Q: What does r2SCAN give for Ti2MnCo3 in P-3m1 (remark: metallic, and in good metals electrons carry most of the heat)?
A: The K/G is 1.66, the speed of longitudinal sound waves is 6.48 km s⁻¹, the transverse wave speed cT is 3.75 km s⁻¹, the average sound velocity is 4.16 km s⁻¹, the characteristic Debye temperature Θ is 529 K and the κL,min is 1.4 W/(m K).

Q: What does HSE06 with spin–orbit coupling give for In0.25Al0.75N/Al0.1875Ga0.8125N on GaN(0001)?
A: The calculated band gap of In0.25Al0.75N is 3.569 eV and the calculated band gap of Al0.1875Ga0.8125N is 3.572 eV.

Q: What does r2SCAN+rVV10 give for RaSn3Br8 in R-3m?
A: The hull distance is 90 meV/atom, the cohesive energy per atom is 3.16 eV/atom, the ρ_calc is 4.75 g cm⁻³ and the formation energy with SOC is -1.151 eV/atom.

Q: What does r2SCAN give for In2GaSb3 in C2/m (C2/m ordering)?
A: The atomic volume is 27 Å^3/atom.

Task: estimate the r2SCAN result for Mg2Fe3Ga in P63/mmc.
Answer: ρ_calc 5.23 g cm⁻³, formation energy ΔEcp relative to the most competing phases 103 meV/atom, cohesive energy per atom 3.36 eV/atom and DOS at EF 0.59 per eV per atom

Q: What does HSE06 give for an O vacancy defect in zircon scandium vanadate (remark: further charges may be stable)?
A: The (+1/0) donor level above the valence band is 3.66 eV and the (+1/0) donor level below the conduction band is 0.59 eV.

Task: estimate the HSE06 result for indium replacing silicon at the interface between MoSi2(001) and Si(110) (sheet concentration of 1.59×10¹⁴ atoms/cm²) (remark: the contact is strongly strained; the reference site may not be converged; an idealized interface; the same calculation in r2SCAN failed its lab check).
Answer: E_seg (from bulk Si) -1.58 eV, dopant energy at the interface relative to that in bulk MoSi2 -2.16 eV and ΔE for impurity transfer (bulk Si → bulk MoSi2) 0.58 eV

Q: What does r2SCAN give for Mg4In3Sn in Pmma?
A: The L* (CIELAB colour) is 91, the CIE 1976 a* coordinate is 1, the CIELAB yellow-blue coordinate b* is -3 and the CIE 1976 a,b chroma is 3.

Q: What does r2SCAN give for magnesium acetylide in P42/mnm?
A: The average electronic dielectric constant is 3.91.

Q: What does HSE06 give for a neutral Al vacancy in InAlSe2 in Cc (32-atom cell)?
A: The calculated widest gap in the density of states around EF is 1.101 eV and the calculated ε(lowest unoccupied) − ε(highest occupied) is 0.000 eV.

Q: What does HSE06 give for barium hexafluorostannate in R-3m?
A: The calculated Eg (direct) is 7.504 eV.

Task: estimate the r2SCAN+rVV10 result for Tl2GeSe3 in P-1.
Answer: atomic volume 29 Å^3/atom

In the lab, CdGeP2 (I-42d) shows a band gap of 1.72 eV.
Q: What does evGW0 give for chalcopyrite cadmium germanium phosphide (geometry: r2SCAN)?
A: The calculated energy gap is 1.7 eV.

Task: estimate the HSE06 result for Fe2Co in Fd-3m (remark: doubtful; without LO-TO splitting).
Answer: highest optical phonon frequency at Γ 453 1/cm

Q: What does HSE06 with spin–orbit coupling give for electrons in In2O(AsO4) in P-1?
A: The maximum PF/τ at room temperature is 6.1 ×10¹⁰ W/(m K² s), the maximum PF/τ at 600 K is 15 ×10¹⁰ W/(m K² s) and the maximum PF/τ at 900 K is 25 ×10¹⁰ W/(m K² s).

Task: estimate the r2SCAN result for VW3Mo8 in Immm.
Answer: ε1 at 633 nm 0.33 and ε2 at 633 nm 28

Q: What does optB88-vdW give for NbB3 in R-3m?
A: The density of states N(E) averaged over approximately EF ± 0.2 eV is 0.421 states/eV per atom.

Task: estimate the r2SCAN result for UNi4Al in F-43m.
Answer: DOS at the Fermi level 0.53 per eV per atom

Task: estimate the PET-OMat-S (machine-learned potential) result for Sc4Rh8Zn2InGa in I4/mmm (remark: without LO-TO splitting).
Answer: highest optical phonon frequency at Γ 273 1/cm

Q: What does r2SCAN give for ScMgZr in P4/nmm?
A: The enthalpy of formation is 0.0 eV/atom.

Task: estimate the r2SCAN result for Fr3KCd2F9 in P-3m1.
Answer: enthalpy of formation -2.6 eV/atom

Task: estimate the r2SCAN+rVV10 result for CsMnS2 in C2/m.
Answer: enthalpy of formation -1.2 eV/atom

Q: What does r2SCAN give for CsSrCaO6Br in R3?
A: The atomic volume is 16 Å^3/atom.

Q: What does r2SCAN give for Y2LuFeO in P4/mmm (at 15 GPa)?
A: The cell length a is 4.535 Å, the c-axis lattice parameter is 4.331 Å, the ρ_calc is 7.915 g cm⁻³, the average nearest-neighbor distance ⟨dNN⟩ is 2.400 Å and the average Fe-site bond length (12 nearest neighbors) is 3.159 Å.